Calculated properties

compound & symmetry & system & expt. & method & result \\
\hline
ZnBeS2 & #115 & - & - & PET-OMAD-S (machine-learned potential) & frequency of the lowest Γ-point optical mode (negative values denote imaginary frequencies) 145.1 1/cm; direction-averaged CLTE at 300 K 6.237 10⁻⁶/K; CTE perpendicular to c at 300 K 5.959 10⁻⁶/K; linear thermal expansion coefficient parallel to the c axis at 300 K 6.793 10⁻⁶/K; thermodynamic Grüneisen parameter γ_th at 300 K 0.764; molar heat capacity at constant pressure and 300 K 82.40 J/(mol K) \\
RhNb & #123 & - & - & PET-OMAD-S (machine-learned potential) & frequency of the lowest Γ-point optical mode (negative values denote imaginary frequencies) 152.2 1/cm; direction-averaged CLTE at 300 K 11.31 10⁻⁶/K; CTE perpendicular to c at 300 K 16.19 10⁻⁶/K; linear thermal expansion coefficient parallel to the c axis at 300 K 1.557 10⁻⁶/K; thermodynamic Grüneisen parameter γ_th at 300 K 2.848; molar heat capacity at constant pressure and 300 K 48.96 J/(mol K) \\
Cu2SrSi2 & #139 & - & - & GGA-PBEsol & frequency of the lowest Γ-point optical mode (negative values denote imaginary frequencies) 91.39 1/cm; direction-averaged CLTE at 300 K 13.47 10⁻⁶/K; thermodynamic Grüneisen parameter γ_th at 300 K 1.672; molar heat capacity at constant pressure and 300 K 118.40 J/(mol K); absolute entropy at 298.15 K 154.45 J/(mol K) \\
BiTlTe2 & #166 & - & - & PET-OMAD-S (machine-learned potential) & frequency of the lowest Γ-point optical mode (negative values denote imaginary frequencies) 48.61 1/cm; direction-averaged CLTE at 300 K 19.20 10⁻⁶/K; thermodynamic Grüneisen parameter γ_th at 300 K 1.460; molar heat capacity at constant pressure and 300 K 101.20 J/(mol K); absolute entropy at 298.15 K 220.12 J/(mol K) \\
Ni2B & #140 & - & heat capacity = 63.6 J/(mol K) (298 K), standard entropy = 66.3 J/(mol K) (tetragonal, 298 K) & GGA-PBEsol & frequency of the lowest Γ-point optical mode (negative values denote imaginary frequencies) 158.0 1/cm; direction-averaged CLTE at 300 K 9.601 10⁻⁶/K; thermodynamic Grüneisen parameter γ_th at 300 K 1.955; molar heat capacity at constant pressure and 300 K 63.72 J/(mol K); absolute entropy at 298.15 K 62.28 J/(mol K) \\
antifluorite Mg2Ge & - & under 1.5 GPa pressure & Mg2Ge (Fm-3m) at ambient pressure: linear thermal expansion coefficient = 15 10⁻⁶/K (300 K), Grüneisen parameter = 1.46 (polycrystal, 295 K, macroscopic value from thermal expansion and calorimetry), heat capacity = 69.62 J/(mol K) (300 K), standard entropy = 20.67 cal/(mol K) (298 K) & GGA-PBE & frequency of the lowest Γ-point optical mode (negative values denote imaginary frequencies) 220.8 1/cm; direction-averaged CLTE at 300 K 14.44 10⁻⁶/K; thermodynamic Grüneisen parameter γ_th at 300 K 1.366; molar heat capacity at constant pressure and 300 K 70.44 J/(mol K); absolute entropy at 298.15 K 88.14 J/(mol K) \\
ScGa2AlN4 & Cmmm & - & - & PET-OMAD-S (machine-learned potential) & frequency of the lowest Γ-point optical mode (negative values denote imaginary frequencies) 141.7 1/cm; direction-averaged CLTE at 300 K 10.51 10⁻⁶/K; thermodynamic Grüneisen parameter γ_th at 300 K 2.068; molar heat capacity at constant pressure and 300 K 156.40 J/(mol K); absolute entropy at 298.15 K 138.96 J/(mol K) \\
RuTe2 & Pa-3 & - & heat capacity = 72.42 J/(mol K) (powder, 298.15 K, adiabatic calorimetry), standard entropy = 94.95 J/(mol K) (powder, 298.15 K, adiabatic calorimetry) & PET-OMAD-S (machine-learned potential) & frequency of the lowest Γ-point optical mode (negative values denote imaginary frequencies) 90.94 1/cm; direction-averaged CLTE at 300 K 7.421 10⁻⁶/K; thermodynamic Grüneisen parameter γ_th at 300 K 1.393; molar heat capacity at constant pressure and 300 K 71.55 J/(mol K); absolute entropy at 298.15 K 99.66 J/(mol K) \\
GaInBP3 & P3m1 & - & - & PET-OMAD-S (machine-learned potential) & frequency of the lowest Γ-point optical mode (negative values denote imaginary frequencies) 48.67 1/cm; direction-averaged CLTE at 300 K 5.486 10⁻⁶/K; CTE perpendicular to c at 300 K 7.000 10⁻⁶/K; linear thermal expansion coefficient parallel to the c axis at 300 K 2.459 10⁻⁶/K; thermodynamic Grüneisen parameter γ_th at 300 K 0.736; molar heat capacity at constant pressure and 300 K 125.88 J/(mol K) \\
CaAl2Si2-type Cd2BaAs2 & - & - & - & PET-OMAD-S (machine-learned potential) & frequency of the lowest Γ-point optical mode (negative values denote imaginary frequencies) 56.12 1/cm; direction-averaged CLTE at 300 K 17.89 10⁻⁶/K; CTE perpendicular to c at 300 K 13.00 10⁻⁶/K; linear thermal expansion coefficient parallel to the c axis at 300 K 27.65 10⁻⁶/K; thermodynamic Grüneisen parameter γ_th at 300 K 1.674; molar heat capacity at constant pressure and 300 K 124.75 J/(mol K) \\
wurtzite CdS & P63mc & - & linear thermal expansion coefficient = 4 10⁻⁶/K (wurtzite), Grüneisen parameter = -0.8 (wurtzite, low-temperature limit, from thermal expansion), heat capacity = 46.2 J/(mol K), standard entropy = 17 cal/(mol K) (298.16 K) & PET-OMAD-S (machine-learned potential) & frequency of the lowest Γ-point optical mode (negative values denote imaginary frequencies) 40.77 1/cm; direction-averaged CLTE at 300 K 3.767 10⁻⁶/K; thermodynamic Grüneisen parameter γ_th at 300 K 0.437; molar heat capacity at constant pressure and 300 K 46.42 J/(mol K); absolute entropy at 298.15 K 73.04 J/(mol K) \\
CaAl2Si2-type Mg2BaAs2 & - & - & - & GGA-PBEsol & frequency of the lowest Γ-point optical mode (negative values denote imaginary frequencies) 91.75 1/cm; direction-averaged CLTE at 300 K 12.72 10⁻⁶/K; CTE perpendicular to c at 300 K 11.61 10⁻⁶/K; linear thermal expansion coefficient parallel to the c axis at 300 K 14.96 10⁻⁶/K; thermodynamic Grüneisen parameter γ_th at 300 K 1.267; molar heat capacity at constant pressure and 300 K 119.25 J/(mol K) \\